Computed values

PuRbGeTe₃ in P2₁/m, #11
functional: r2SCAN+rVV10
abs(m_spin) on Pu (SOC): 4.78 μ_B
total ms (with SOC): 4.87 μB per formula unit

AuCsSe in Cmcm, #63
functional: HSE06
calculated direct gap Eg^dir: 2.87 eV
calculated fundamental gap including spin–orbit effects: 2.48 eV
calculated minimum direct band gap with spin-orbit coupling: 2.77 eV

Pb(HF2)2 in Fddd
functional: r2SCAN
atomic volume: 12.9 Å³/atom

K2BiSbS4 in P2/m
functional: r2SCAN+rVV10
average partial charge on potassium by Bader partitioning: 0.80 e
average partial charge on bismuth by Bader partitioning: 1.38 e
average partial charge on antimony by Bader partitioning: 1.30 e
average partial charge on sulfur by Bader partitioning: -1.07 e

CuAu-ordered InCuS₂ in P4̄m2, #115, N_S center, in the growth environment that most promotes this defect
functional: r2SCAN with HSE06 band edges
formation energy with the Fermi level at midgap: 2.60 eV

InPtPu in P6̄2m, #189
functional: r2SCAN
density of states at the Fermi level: 0.96 per eV per atom

Mg2Zr2Zn15 in R-3m
functional: r2SCAN
resistivity–mean free path product along the worst axis: 26.4 ×10⁻¹⁶ Ω m²

Rh₂TaB₄ in Immm, #71, uniaxial [001] strain of -1.5%
functional: HSE06
atomic volume: 9.3 Å³/atom

SrRuRhAs2 in I-4m2
functional: r2SCAN
atomic volume: 20.1 Å³/atom

SnCaNaK in F4̄3m, #216
functional: HSE06
calculated bandgap: 1.10 eV

GaAg₁₁GdAs₃Se₁₆ in Cm, #8
functional: r2SCAN+rVV10
E_f: -0.26 eV/atom

HfP₂O₆F₂ in P3̄m1, #164, isolated sheet, 1-layer
functional: HISS+SOC
surface electron affinity (EA): 2.10 eV

SnAuMg₄ in Pnma, #62
functional: r2SCAN
gold 5d density of states at the Fermi energy per eV per gold atom: 0.027
tin 5s density of states at the Fermi energy per eV per tin atom: 0.035
tin 5p density of states at the Fermi energy per eV per tin atom: 0.56

ZnAl₂Fe₉ in P3̄m1, #164
functional: r2SCAN
remark: without LO-TO splitting
top zone-centre optical mode: 368 cm-1

AlNi₂La₂ in C2/c, #15
functional: r2SCAN
absolute value of eQV_zz/h at the nickel nucleus: 27.2 MHz
highest-frequency Ni NQR line: 13.6 MHz
Vzz(Al): -0.77 ×10²¹ V/m²
asymmetry parameter of the electric field gradient at Al: 0.32
absolute value of eQV_zz/h at the aluminum nucleus: 2.71 MHz
highest-frequency Al NQR line: 0.798 MHz

CoMgGe₂O₆ in P1̄, #2
functional: r2SCAN+U and HSE06
static relative permittivity: 8.3

Ga2Al2NP3 in P3m1, neutral N-on-Al antisite (next to 4 P), 32-atom cell
functional: r2SCAN
mean outward NN displacement Δr around the defect: -0.223 Å
maximum host-atom displacement: 0.313 Å

AlB₂ in P6/mmm, #191
functional: HISS
atomic volume: 8.3 Å³/atom

Fe₄TaSc in F4̄3m, #216
functional: r2SCAN
density of electronic states g(E) within roughly 0.4 eV on either side of the Fermi level: 0.535 states/eV per atom
degree of spin polarisation around EF: 6.33 %
largest local magnetic moment (spin contribution): 2.444 μ_B
experimental value: Fe4TaSc (alloy, P63/mmc): ordered moment = 0.32 μB (for Fe, 1.5 K, neutron powder diffraction)

Al₈Cu₄Lu in I4/mmm, #139
functional: PET-OMat-S (machine-learned potential)
atomic volume: 15.1 Å³/atom

PbCoCu₂Se₄ in I4̄2m, #121
functional: PET-OMat-S (machine-learned potential)
shear modulus (VRH average): 12.46 GPa
aggregate Young's modulus Y (VRH): 34.74 GPa
C11: 69.81 GPa
C12: 51.30 GPa
C13: 48.94 GPa
C33: 58.98 GPa

Ni₂PdCo in R3̄m, #166
functional: r2SCAN
atomic volume: 11.8 Å³/atom

YbCaPBr in R3m, #160
functional: r2SCAN+rVV10
closest Yb–P contact distance: 2.77 Å
closest Ca–P contact distance: 2.82 Å
closest Yb–Br contact distance: 3.11 Å

ZnCuPt₂ in I4/mmm, #139, (100) face, 9.9 Å thick film
functional: PET-MAD-S 1.6 (machine-learned potential)
surface energy γ: 1.88 J/m2